Task: estimate the r2SCAN+rVV10 result for PbRbF$_{3}$ [R3c, no. 161].
Answer: magnetic moment per atom 0.00 μ_B/atom

Task: estimate the DFT (r2SCAN) result for W [Im-3m].
Answer: C$_{44}$ 146.7 GPa, ν$_{H}$ 0.292, isotropic aggregate V$_{P}$ 5.291 km/s, polycrystalline shear wave velocity 2.868 km/s and elastic-constant Debye temperature T$_{D}$ 380.3 K
Experimentally, it has a C44 of 151 GPa (bcc, single crystal, 298 K), a Poisson's ratio of 0.28 (bulk), a longitudinal speed of sound of 5.41 km/s (bulk (plate) velocity, drawn), a transverse speed of sound of 2890 m/s, or 2.89 km/s (298 K, annealed) and a Debye temperature of 315 K (average value).

Q: What does DFT (r2SCAN) give for C15 Pt$_{2}$Y?
A: The solar-weighted absorptance of a planar surface is 40 %, the plasmonic figure of merit −ε′/ε″ at 633 nm is 0.00, the reflectance at 633 nm is 59 %, the visible light transmittance of a film 10 nm thick is 12 %, the 633 nm reflectivity contrast between light polarizations is 0 points and the second-highest principal plasma energy divided by the highest is 1.

Q: What does DFT (PBE) give for Cu$_{2}$Sn [I4/mmm, no. 139]?
A: The volume per atom is 16.1 Å³/atom.

Task: estimate the hybrid DFT (HSE06) result for a silicon-for-arsenic substitution (site 1 of 6) in ordered Ga$_{0.5}$Al$_{0.5}$As [P3m1, no. 156] (1 in every 18 substituted).
Answer: calculated max. energy gap near E$_{F}$ 1.525 eV and calculated E$_{LUMO}$ − E$_{HOMO}$ 0.000 eV

Q: What does DFT (PBEsol) give for layered LiCoO2 [R-3m] (at 1.5 GPa)?
A: The lowest zone-center optical phonon frequency (negative if imaginary) is 251.3 cm⁻¹, the Tr(κ$_{L}$)/3 at 300 K is 30.64 W/(m·K), the κ$_{L}$ perpendicular to c at 300 K is 41.88 W/(m·K), the lattice thermal conductivity in the c direction at 300 K is 8.173 W/(m·K) and the κ$_{l}$,avg (300 K, no isotope scattering) is 31.18 W/(m·K).
In the lab, LiCoO2 (R-3m) at ambient pressure shows a thermal conductivity of 4 W/(m K) (polycrystal, 280 K, steady-state).

Task: estimate the DD-r2SCANH result for AlP$_{3}$O$_{9}$ [C2/c, no. 15].
Answer: difference between the lowest direct and fundamental band gaps (E$_{dir}$ − E$_{g}$) in DD-r2SCANH 0.19 eV

Q: What does r2SCAN+U give for MnCl$_{2}$ [Pnnm, no. 58]?
A: The density is 3.06 g cm⁻³ and the energy relative to the most stable decomposition products is 14 meV per atom.
As measured, MnCl2 (hexagonal, R-3m) has a density of 2.98 g/cm³ (298 K).

Q: What does r2SCAN+rVV10 give for NiW$_{4}$Ta$_{4}$Se [P4/nmm, no. 129]?
A: The ΔE$_{f}$ is -0.22 eV atom⁻¹.

Q: What does DFT-LDA give for GaInZnSe$_{4}$ [I$\bar{4}$, no. 82]?
A: The bulk modulus is 45 GPa.

Task: estimate the DFT (PBEsol) result for antiperovskite InTi$_{3}$C (at the lattice parameters of Ti$_{3}$AlC).
Answer: near-Fermi-level density of states (DOS, window half-width ≈ 0.2 eV) 0.641 states/eV per atom, ħω_p (directional average) 2.927 eV and ρ × λ (directional average) 15.63 10⁻¹⁶ Ω m²

Task: estimate the DFT (PBE) result for Ag$_{4}$Yb [Pnma, no. 62].
Answer: ΔE$_{f}$ -0.17 eV atom⁻¹

Q: What does DFT (r2SCAN) give for TaCsO$_{3}$ [Pmma, no. 51]?
A: The volume per atom is 19.5 Å³/atom.

Task: estimate the r2SCAN+D4 result for N$_{2}$S$_{3}$O$_{2}$ [C2/c, no. 15].
Answer: density 2.18 g cm⁻³ and energy relative to the most stable decomposition products 312 meV per atom

Q: What does r2SCAN+U give for Ra2TiTcO6 [Amm2]?
A: The maximum on-site magnetic moment is 1.54 μB, the saturation magnetic polarisation J$_{s}$ is 0.00 T and the lowest energy among non-FM spin configurations, referenced to FM is -347 meV per magnetic atom.

Q: What does DFT (r2SCAN) give for Ti8Ni9Si2 [P-6m2]?
A: The ΔE$_{f}$ is -0.53 eV atom⁻¹.

Task: estimate the DFT (r2SCAN) result for W$_{2}$AlRbO$_{8}$ [P$\bar{3}$m1, no. 164].
Answer: density 5.01 g cm⁻³, energy relative to the most stable decomposition products 14 meV per atom and cohesion energy 6.14 eV atom⁻¹

Q: What does DFT (PBEsol) give for LaPt$_{2}$ [Fd$\bar{3}$m, no. 227] (at the lattice parameters of Mg$_{2}$La)?
A: The ħω_p (directional average) is 2.331 eV and the ρ × λ (directional average) is 34.01 10⁻¹⁶ Ω m².

Task: estimate the DFT (PBEsol) result for an arsenic-for-sulfur substitution (site 2 of 3) in ZnCd$_{5}$S$_{5}$Se [P2, no. 3] (1 in every 10 substituted).
Answer: substitution energy 2.09 eV

Task: estimate the r2SCAN+U result for NaFe11O17 [R3m].
Answer: volume per atom 12.5 Å³/atom

Q: What does DFT (r2SCAN) give for NpSiTe [P2$_{1}$/m, no. 11] (remark: the magnetic order is undecided)?
A: The maximum on-site magnetic moment is 3.60 μB, the saturation magnetic polarisation J$_{s}$ is 0.00 T, the absolute DOS spin polarization at E$_{F}$ is 0.0 % and the lowest energy among non-FM spin configurations, referenced to FM is -1 meV per magnetic atom.

Task: estimate the DFT (PBEsol) result for TaHfC2 [R-3m].
Answer: volume per atom 11.5 Å³/atom

Task: estimate the DFT (r2SCAN) result for BiPtAc [P6$_{3}$mc, no. 186].
Answer: density 12.16 g cm⁻³, energy relative to the most stable decomposition products -6 meV per atom, cohesion energy 4.90 eV atom⁻¹ and Fermi-level density of states 0.15 per eV per atom

Task: estimate the DFT (PBEsol) result for ReP2 [P63/mmc].
Answer: volume per atom 15.4 Å³/atom